DFT results

Q: What does PBE give for rhombohedral Eu7Mn2S10 (No. 166)?
A: The formation energy is -1.72 eV per atom.

Q: What does r2SCAN give for Li3NbO4 (I-42m)?
A: The ρ_calc is 3.26 g/cm3, the energy relative to competing phases is 47 meV atom⁻¹ and the cohesive energy is 5.40 eV per atom.

Q: What does r2SCAN give for tetragonal Sr2IrTaO6 (No. 87)?
A: The ρ_calc is 8.47 g/cm3, the energy relative to competing phases is 12 meV atom⁻¹ and the cohesive energy is 6.25 eV per atom.

Task: estimate the r2SCAN+rVV10 result for orthorhombic HgTeS3 (No. 62).
Answer: atomic volume 23.9 A^3/atom

Task: estimate the r2SCAN+rVV10 result for orthorhombic LaTh2PS4 (No. 33) (remark: the crystal is unstable).
Answer: reaction energy for loss of solid sulfur 1.77 eV per S atom

Q: What does G₀W₀@r2SCAN give for LiBF4 (Cmcm)?
A: The lowest direct QP gap from one-shot GW starting from r2SCAN is 14.70 eV and the r2SCAN-based G0W0 direct–fundamental gap difference is 0.08 eV.

Q: What does mBJ give for monoclinic Hg3RhSe2F5 (No. 8)?
A: The mBJ-calculated energy gap Eg is 2.58 eV.

Task: estimate the AM05 result for trigonal VNbCB (No. 156) (in the VNbCN lattice).
Answer: calculated electronic band gap 0.00 eV

Q: What does r2SCAN give for monoclinic Sr3O(O2)2 (No. 12)?
A: The static k value is 16.0.

Q: What does r2SCAN give for orthorhombic TlTaS3 (No. 36) (spin-unpolarized)?
A: The ρ_calc is 5.77 g/cm3 and the cohesive energy is 4.70 eV per atom.

Q: What does r2SCAN give for rhombohedral ZrVC (No. 160)?
A: The DOS near EF (about ±0.2 eV) is 0.790 states/eV per atom and the average Fermi velocity is 3.215 10⁵ m/s.

Q: What does SevenNet-l3i5 (machine-learned potential) give for rhombohedral WRuN (No. 160)?
A: The formation energy is 0.23 eV per atom.

Q: What does PBE give for trigonal PtB (platinum monoboride) (No. 164)?
A: The magnetization M is 0.00 Bohr magnetons per atom.

Q: What does r2SCAN give for monoclinic Be(N3)Cl (No. 13)?
A: The calculated minimum vertical gap between the valence and conduction bands is 4.55 eV.

Q: What does HSE06 give for powellite (calcium molybdate)?
A: The calculated minimum vertical gap between the valence and conduction bands is 4.88 eV.
When it is measured, the band gap is 4.5 eV (tetragonal scheelite, single crystal, optical absorption).

Task: estimate the r2SCAN+rVV10 result for triclinic Sr2La2Lu4O11 (No. 1).
Answer: ρ_calc 7.51 g/cm3 and cohesive energy 6.87 eV per atom